First-principles data

At the r2SCAN+U level, BiMnNbO5 (P-1) shows a C45 of 17.7 GPa, a C46 of -2.9 GPa and a C56 of 3.0 GPa.
According to r2SCAN+rVV10, MgCl2·2H2O (C2/m) has a specific isochoric heat capacity cv at T = 298 K of 1.10 J g⁻¹ K⁻¹.
According to DFT (r2SCAN), Al2B2GaN5 (I-4m2) has a density of 4.128 g/cm3, an average nearest-neighbour interatomic distance of 1.758 Å, a lattice parameter a of 2.868 Å, a length of lattice vector c of 21.06 Å and a ⟨dNN⟩ (B site, 4-fold coordination) of 1.670 Å.
At the MS-PBEl level, BCRu2 (P-6m2) (2 + 2 superlattice) shows a near-Fermi-level density of states (DOS, window half-width ≈ 0.4 eV) of 0.337 states/eV per atom.
At the DFT (r2SCAN) level, Au4Ga3Sb3 (P3m1) shows a DOS(EF) of 0.34 per eV per atom.
According to r2SCAN with HSE06 band edges, an aluminum-on-calcium antisite (Al_Ca) in Al14Ca11O32 (C2) (site 4c at 0.13 0.36 0.39, in the growth that favours it most) (remark: further charges may be stable) has a formation energy (EF = Eg/2) of 0.28 eV.
According to DFT (r2SCAN), Ag2La4MgZn (R-3m) has an incompressibility of 47 GPa.
At the r2SCAN+rVV10 level, Cu(111) on Na2O(110) (antifluorite structure) (remark: this method failed a lab check: a work of adhesion's change between two substrates) shows an ideal work of separation (W_sep) of 1.05 J/m^2, an interfacial work of adhesion (bounded above by 2γ of the metal) of 1.05 J/m^2 and a contact angle of 116 degrees.
According to the study of a defect (r2SCAN, against HSE06's band edges), a magnesium interstitial (Mg_i) in GaMg2N4Sb (Pmn2_1) has a mid-gap defect formation energy in the most favourable chemical-potential limit of 1.85 eV and a midgap interstitial formation energy E_form relative to the elemental phase of 0.36 eV.
According to a photodiode's simulation (drift-diffusion, with HSE06's gap and AMSET on r2SCAN's bands), Cd4S3Se (R3m) (wavelength: 405, thickness: 500, diameter: 20, bias: 1.2, gap: HSE06, bands: semilocal) has a bandwidth (BW) as a photodiode of 38.27 GHz, a QE at 405 nm of 99 %, a η × f_3dB of 37.91 GHz and a saturation photocurrent per unit area of 5516.8 A/cm².
According to hybrid DFT (HSE06), Ag3AsS3 (R3c) (window: 150 450) has a Raman shift of the strongest line from 150 to 450 cm⁻¹ calculated with HSE06 of 375 cm-1, a Raman scattering efficiency of the strongest peak in the 150–450 cm⁻¹ range (HSE06) of 1617.1 10⁻⁹ per cm and steradian, a sum of HSE06 scattering efficiencies of all Raman peaks from 150 to 450 cm⁻¹ excluding longitudinal optical phonons of 3313.1 10⁻⁹ per cm and steradian, an integrated intensity of the strongest Raman peak between 150 and 450 cm⁻¹ relative to the whole spectrum (HSE06) of 44 % and a maximum phonon frequency ω_max at Γ (HSE06, no NAC) of 382 cm-1. Experiment gives Ag3AsS3 (R3c) a highest zone-centre phonon of 364 cm⁻¹ (powder, 77 K, infrared absorption).
According to DFT (r2SCAN), Ca2Cu4Ge3Pd (P-4m2) has a Re εr at 633 nm wavelength of -9.6 and an imaginary part of the dielectric function at 633 nm of 13.
According to r2SCAN+rVV10, Br8KNpSr2 (P2/m) has a magnetic moment of 0.33 μB per atom.
At the TPSS level, Mo3O8Sr2 (C2/m) shows a volume per atom of 13.5 Å^3/atom.
According to r2SCAN+rVV10, C12H13ClN2OS (P-1) has an energy separation ΔE to the next valence band of 0.01 eV.
According to PET-OMat-S (machine-learned potential), Al2BiIn8P8Sb (Pm) (-1% biaxial strain in the (010) plane) has a total energy per atom referenced to zero strain of 1.795 meV atom⁻¹ and an average in-plane normal stress (+ tensile, − compressive) of -1.088 GPa.